DFT results

BAs doped with beryllium (10^18 cm⁻³) and oxygen (10^16 cm⁻³) at a growth temperature of 900 °C and an anion share of 1; VASP (PBEsol) (remark: an upper limit); log10 of the solubility per cm³ 10.00
rhombohedral Pb2Si2PoO8 (space group R-3m, #166); r2SCAN+rVV10 (remark: without LO-TO splitting); highest zone-center phonon frequency 1041 cm-1
cubic Mg3GeN (space group Pm-3m, #221); GGA-PBEsol; volume 15 Å³/atom
orthorhombic InTeI (space group Pmn21, #31); r2SCAN+rVV10; density 5.22 g/cm³; energy above competing phases -22 meV/atom; cohesive energy 2.73 eV/atom; vs experiment: InTeI (monoclinic, P21/c): density = 5.07 g/cm³ (experimental density, not X-ray)
rhombohedral VWCO (space group R3m, #160); GGA-PBE; density of states within about 0.2 eV of the Fermi level 0.461 states/eV per atom; mean Fermi velocity 4.195 10⁵ m/s
crednerite CuMnO2; r2SCAN+U+rVV10; largest atomic moment 3.37 μB; magnetisation 0.00 T; lead of parallel spins over the best other order -28 meV per magnetic atom; vs experiment: ordered moment = 3.03 μB (for Mn, 4 K, neutron powder diffraction)
Ba4CdSn6 (space group P-6m2); GGA-PBE; spin polarisation of the current, negative for the minority spin 0.0 %; ratio of the highest to the middle plasma frequency 2.7
hcp Re (space group P63/mmc), at 2.5 GPa; PET-MAD-S 1.6 (machine-learned potential); volume 15 Å³/atom; vs experiment: Re (P63/mmc) at ambient pressure: volume = 14.71 Å³/atom (diffraction)
orthorhombic Y6OsInSn (space group Immm, #71); r²SCAN; net magnetic moment 0.0 μB/atom
AlN–GaN mixed crystal with 35% GaN and Mg impurities at a density of 10^15 cm⁻³ (growth conditions: 1400 °C, anion share 1); HSE (33% exact exchange); acceptor level 0.752 eV
trigonal Cd3PI3 (space group P-3m1, #164); r2SCAN+rVV10; volume 32 Å³/atom
cubic MgPd2Sn (space group Fm-3m, #225); GGA-PBEsol; net magnetic moment 0.0 μB/atom